DFT (PBEsol) predicts that the mercury telluride HgTe (space group P4₂/mnm) has a volume of 37 Å³/atom. In experiments on HgTe (F-43m), the volume is 34.01 Å³/atom (diffraction).
DFT (r2SCAN) gives rocksaline MoMgN₂ (+1.5% biaxial strain in the (0001) plane) a mean electron mass of 0.56 m_e.